Calculated properties

GGA-PBE predicts that CsLaP4O12 (P21) has a lattice constant a of 7.328 Å, a lattice constant b of 9.431 Å, a lattice constant c of 8.982 Å and a cell angle β of 99.45 degrees.
r²SCAN gives HfN (P63/mmc) a lattice constant a of 3.133 Å, a lattice constant c of 5.415 Å, a density of 13.89 g/cm³ and a mean distance to the nearest neighbour of 2.259 Å. In experiments on HfN (cubic, Fm-3m), the density is 13.8 g/cm³ (298 K).
GGA-PBEsol gives Cr_{Al} in 211 MAX phase V2AlC (25% Cr) a lattice constant a of 2.870 Å, a lattice constant c of 12.91 Å, a mean distance from the doped site to its 12 nearest neighbours of 2.754 Å and a change in volume per atom of -2.022 %.
r²SCAN gives Ti4RuPd (P4/mmm) a lattice constant a of 3.079 Å, a lattice constant c of 9.830 Å, a density of 7.109 g/cm³, a mean distance to the nearest neighbour of 2.693 Å and a shortest distance between two atoms of 2.655 Å.
r²SCAN predicts that Zr4Ga2S (C2/m) has a lattice constant a of 11.03 Å, a lattice constant b of 3.790 Å, a lattice constant c of 7.895 Å, a density of 6.523 g/cm³, a mean distance to the nearest neighbour of 2.512 Å and a β of the conventional cell of 124.2 °.
r²SCAN predicts that Re_{Pb} in β-PbO2 (P42/mnm) (1 in 8) has a lattice constant a of 5.012 Å, a lattice constant c of 3.424 Å, a mean distance from the doped site to its 6 nearest neighbours of 1.927 Å and a change in volume per atom of 1.614 %.
r²SCAN gives CaAuIn (Pnma) (at 3 GPa) a lattice constant a of 7.246 Å, a lattice constant b of 4.568 Å, a lattice constant c of 8.326 Å, a density of 8.480 g/cm³, a mean distance to the nearest neighbour of 2.867 Å and a shortest distance from In to its first shell of neighbours of 2.758 Å. When CaAuIn (Pnma) is measured, a = 7.382, b = 4.594, c = 8.394 Å (diffraction, on the paper's own axes).
r2SCAN+rVV10 gives orthorhombic GeS2 (Fdd2) a lattice constant a of 11.761 Å, a lattice constant b of 22.524 Å and a lattice constant c of 6.886 Å. In the lab, GeS2 (Fdd2) shows a = 11.66, b = 22.34, c = 6.86 Å (diffraction, on the paper's own axes).
GGA-PBEsol predicts that a (110)-oriented film of LaYInGa (about 8 Å thick) has a lattice constant a of 5.261 Å, a lattice constant b of 7.440 Å, a mean distance to the nearest neighbour of 3.126 Å and a height between the outermost atoms of 5.779 Å.
r2SCAN+rVV10 predicts that PtMo2Se2Te4 (P-6m2) (+1% biaxial strain in the (0001) plane) has a lattice constant a of 3.593 Å, a lattice constant c of 20.67 Å, a density of 7.582 g/cm³, a mean distance to the nearest neighbour of 2.672 Å, a shortest distance from Te to its first shell of neighbours of 2.733 Å and a longest distance from Te to its first shell of neighbours of 2.733 Å.
GGA-PBEsol predicts that Mn_{Re} in BaReF6 (R-3m) (1 in 8) has a lattice constant a of 7.450 Å, a lattice constant c of 7.289 Å, a mean distance from the doped site to its 6 nearest neighbours of 1.815 Å and a change in volume per atom of -0.902 %.
HSE gives CaFeSbO5 (C2/c) a lattice constant a of 6.810 Å, a lattice constant b of 9.177 Å and a lattice constant c of 7.379 Å.